Calculated properties

Task: estimate the r2SCAN meta-GGA result for TiTaAl2 in Pmmm (remark: without LO-TO splitting).
Answer: highest optical phonon frequency at Γ 319 cm^-1

Q: What does EAM (force field) give for bcc Fe in Im-3m (-3% biaxial strain in the (001) plane)?
A: The cell volume per atom is 11.5 Å³/atom.
As measured, unstrained Fe (Im-3m) has a volume of 11.84 Å³/atom (diffraction).

Q: What does r2SCAN meta-GGA give for Heusler LuNi2Sn?
A: The ρ(300 K) is 46.2 μΩ·cm.

Q: What does r2SCAN meta-GGA give for GeP2 in Pnma?
A: The magnetic moment per atom is 0.00 Bohr magnetons per atom.

Q: What does r2SCAN+rVV10 give for BeGa2Te4 in I-4?
A: The lowest optical phonon frequency ω_opt(Γ) is 68 cm^-1 and the maximum zone-center phonon frequency with LO-TO splitting is 462 cm^-1.

Q: What does r2SCAN meta-GGA give for BaPbSi2O6 in Cmcm?
A: The mass density is 5.26 g/cm^3, the decomposition energy (negative if stable) is -18 meV/atom and the E_coh is 5.95 eV atom⁻¹.

Q: What does r2SCAN meta-GGA give for La2Y4Os9Al3 in R-3m?
A: The mass density is 12.09 g/cm^3, the E_coh is 6.33 eV atom⁻¹ and the D(EF) is 0.79 per eV per atom.

Q: What does DFT (PBEsol) give for TaReMoP3 in P-6?
A: The wavenumber of the lowest-lying optical phonon at the Brillouin zone centre (negative if imaginary) is 132.8 cm^-1, the phonon-limited basal-plane resistivity at 300 K is 57.36 μΩ·cm, the c-axis electron-phonon resistivity at 300 K is 25.82 μΩ·cm and the electron MFP at 300 K is 7.485 nm.

Task: estimate the HSE06 hybrid DFT result for K2BeGe3 in Imm2.
Answer: theoretical E_gap 0.36 eV

Q: What does DFT (PBEsol) give for a sheet of CdI2 (cadmium iodide) (biaxially strained in-plane by +2.25%)?
A: The ionisation energy is 6.44 eV.

Q: What does r2SCAN+rVV10 give for Cs2Ag2CrS4 in P42/mcm?
A: The theoretical E_gap is 0.52 eV.

Q: What does DFT (PBEsol) give for KAgS in P63/mmc (compare: structure)?
A: The V0 (PBEsol) is 24.18 Å³/atom and the energy of formation ΔEf (GGA-PBEsol) is -0.666 eV atom⁻¹.

Q: What does r2SCAN meta-GGA give for Li2MgZrO4 in I-4m2?
A: The mass density is 4.05 g/cm^3, the decomposition energy (negative if stable) is 15 meV/atom and the E_coh is 5.69 eV atom⁻¹.

Q: What does PBEsol with the coupling to phonons give for Ni2PtSi in I4/mcm?
A: The γ is 2.50 mJ/(mol K²).

Q: What does r2SCAN meta-GGA give for Zr2Al3 in Fdd2?
A: The cell volume per atom is 18.6 Å³/atom.

Q: What does DFT-LDA give for Ag3Ir in Pm-3m?
A: The cell volume per atom is 15.4 Å³/atom.